Calculated properties

NiPdAs (space group #44), spin polarisation off / r2SCAN / formation enthalpy -0.35 eV/atom
Cr3Mo (space group #225) / PBEsol / calculated density 8.546 g/cm3 / ⟨d_NN⟩ 2.514 Å / a 5.807 Å / average distance between Cr and its 8 nearest neighbours 2.514 Å / average distance between Mo and its 8 nearest neighbours 2.514 Å
MoSnS4 (space group #10) / r²SCAN+rVV10 / atomic volume 20.9 Å³ per atom
Al (space group Fm-3m), +1.6% biaxial strain in the (111) plane, other dimensions held / r2SCAN / density of states within about 0.2 eV of the Fermi energy 0.365 states/eV per atom / mean Fermi velocity ⟨v_F⟩ 15.28 10⁵ m/s / Drude ħω_p (rms average over x, y and z) 12.38 eV / ab-plane unscreened plasma frequency 12.43 eV / c-axis Drude plasma frequency 12.29 eV / (ρλ)_avg over directions 5.294 10⁻¹⁶ Ω m²; vs expt.: unstrained Al (Fm-3m): plasma energy = 12.5 eV (by fitting optical data), plasma energy = 15.1 eV (Drude plasma energy), plasma energy = 15 eV, product of resistivity and mean free path = 7.6 10⁻¹⁶ Ω m² (single crystal, by Fuchs' model, residual resistivity against thickness)
Tl3SbS3 (space group #160) / HSE06 / calculated band gap E_g 2.05 eV; vs expt.: band gap = 1.48 eV (direct)
HfSiO4 (hafnium silicate) (space group #69) / LDA (remark: doubtful) / directionally averaged hole effective mass (harmonic mean) 1.721 mₑ
Eu2SnF6 (space group P-3m1) / r²SCAN+rVV10 / formation enthalpy -3.53 eV/atom
ZrAs2 (zirconium diarsenide) (space group #129) / r2SCAN / r2SCAN electron-phonon resistivity at 300 K in the lowest-resistivity direction 17.81 micro-ohm cm / maximum-to-minimum directional resistivity ratio from the r²SCAN functional 5.61 / Ziman resistivity ρ_e-ph at T = 77 K 3.74 micro-ohm cm / r2SCAN relative temperature coefficient of the electron-phonon resistivity, d(ln ρ)/dT, at 300 K 0.362 % per K / τ_Drude (300 K, r2SCAN) 7.2 fs / intraband plasma energy at the r2SCAN level 5.27 eV